Computed values

| compound | space group | system | method | remark | result | measured |
|---|---|---|---|---|---|---|
| niobium-tin(100) contact to Ba2ZrS4(001) | - | - | r2SCAN+rVV10 with HSE06 band edges | this method failed a lab check: a barrier's change between two metals on one substrate | ΦBn -1.24 eV; ΦBp 2.60 eV | - |
| ScLi2RbBr6 | R-3 | - | r2SCAN+rVV10 | - | hole effective mass in the ab plane 1.8 m_e | - |
| SbClF8 | P-1 | - | r2SCAN+rVV10 | - | atomic volume 14.0 Å3/atom | volume 15.63 Å³/atom (diffraction) |
| Na2Ti2Sb2O | I4/mmm | - | B3LYP | - | magnetization M 0.29 μ_B/atom | - |
| Sn2Al2Ba3 | Immm | - | DFT (r2SCAN) | - | DOS at the Fermi level 0.35 per eV per atom | - |
| In2Mg5 | Ibam | - | DFT (r2SCAN) | - | electron–phonon coupling constant λ 0.38; Σλ_ν/λ for the three lowest phonon branches (ν = 1–3) 23 %; superconducting Tc 0.14 K; anisotropic Tc 0.15 K; critical temperature Tc estimated with McMillan's equation 0.17 K; Tc (Allen-Dynes) 0.18 K | - |
| quartz-type GaAsO4 | - | substitutional Cr impurity at the Ga site (Cr_Ga), defect formation energy minimized over growth conditions | r2SCAN with HSE06 band edges | - | E_form at the VBM (q = +3) -3.10 eV; E_form at the VBM (q = +2) -2.84 eV; E_form at the VBM (q = +1) -1.80 eV; E_form at the VBM (q = 0) 1.26 eV; E_form at the VBM (q = -1) 6.49 eV; E_form at the VBM (q = -2) 12.07 eV | - |
| SrZn(CO3)2 | R-3 | electrons | r2SCAN with spin–orbit coupling | - | maximum S²σ/τ at 300 K 4.6 ×10¹⁰ W/(m K² s); maximum S²σ/τ at 600 K 13 ×10¹⁰ W/(m K² s); maximum S²σ/τ at 900 K 22 ×10¹⁰ W/(m K² s) | - |
| alumotantite (TaAlO4) | - | substitutional F impurity at the O site (F_O), on the 8d position, fractional coordinates 0.23, 0.19, 0.08 | r2SCAN with HSE06 band edges | further charges may be stable | ε(0/+) − Ev 4.50 eV; Ec − ε(0/+) 0.46 eV | - |
| CdAg2SiTe2Se2 | C2 | - | r2SCAN+rVV10 | - | bulk modulus B 45 GPa | - |
| trigonal GeSb2Te4 | - | - | GW (G₀W₀@r2SCAN) | - | computed band gap 0.52 eV | - |
| FeCoPt6 | Fm-3m | - | hybrid DFT (HSE06) | - | atomic volume 14.7 Å3/atom | - |
| Al6Cu4Ca | P-6m2 | - | DFT (r2SCAN) | - | rigidity modulus 50.8 GPa; E-modulus 130 GPa; Poisson ratio (ν) 0.28; mass per unit volume 4.44 g/cm³; bulk modulus of elasticity 99.8 GPa; universal anisotropy index (5G_V/GR + KV/KR − 6) 0.46 | - |
| ReMn3N4 | I222 | - | DFT (r2SCAN) | the magnetic order is undecided | maximum on-site magnetic moment 3.56 μB; magnetization 0.00 T; absolute value of the spin polarization at EF 0.00 %; ferromagnetic stabilization energy relative to the lowest competing magnetic order -304 meV per magnetic atom | - |
| face-centered cubic Rb | - | - | DFT (r2SCAN) | - | DOS at the Fermi level 0.84 per eV per atom | - |
| UTlRbCl6 | P-31c | - | r2SCAN+U | - | site-resolved magnetic moment (U) 1.89 μB | - |
| hexagonal Al4SiC4 | - | +1.5% (0001) biaxial strain | PET-OMAD-S (machine-learned potential) | - | frequency of the lowest Γ-point optical mode (negative values denote imaginary frequencies) 79.61 cm^-1 | - |
| PtRhMoTa | Pmmm | - | DFT (PBEsol) | - | transverse wave speed cT in a polycrystalline solid 3.065 km/s; elastic-constant Debye temperature TD 411.6 K | - |
| YCo2In5 | Immm | - | DFT (r2SCAN) | - | TCW 86 K | - |
| ZnAlPS | R3m | - | DFT (r2SCAN) | - | hole effective mass in the ab plane 0.44 m_e; mh* (∥ c) 2.1 m_e | - |
| Bi3LaS6 | P21/m | p-type transport | r2SCAN with spin–orbit coupling | The undoped crystal's own electrons and holes change the coefficient by 10 μV/K or more up to 10¹⁸ per cm³ at 900 K, and the second set's often at heavier doping and lower temperature too. Those values hang on the gap, and on giving electrons and holes the same relaxation time. r2SCAN usually makes a gap too narrow. HSE06 gives these bands a gap of 1.32 eV | maximum S²σ/τ at 300 K 8.4 ×10¹⁰ W/(m K² s); maximum S²σ/τ at 600 K 17 ×10¹⁰ W/(m K² s); maximum S²σ/τ at 900 K 21 ×10¹⁰ W/(m K² s) | - |
| Ti3Ba2S8 | C2/m | - | r2SCAN+rVV10 | - | Ti–S nearest-neighbor distance 2.37 Å; Ba–S nearest-neighbor distance 3.05 Å | - |
| SnLa2O | P21/c | - | DFT (r2SCAN) | - | mass per unit volume 5.95 g/cm³; decomposition energy (negative if stable) 67 meV/atom; E_coh 5.51 eV per atom; electronic density of states at the Fermi level N(EF) 0.02 per eV per atom | - |
| SnLa2CaN | P4/mmm | - | LDA+SOC | doubtful: it includes the strain energy of another functional's geometry | E_f -1.14 eV per atom | - |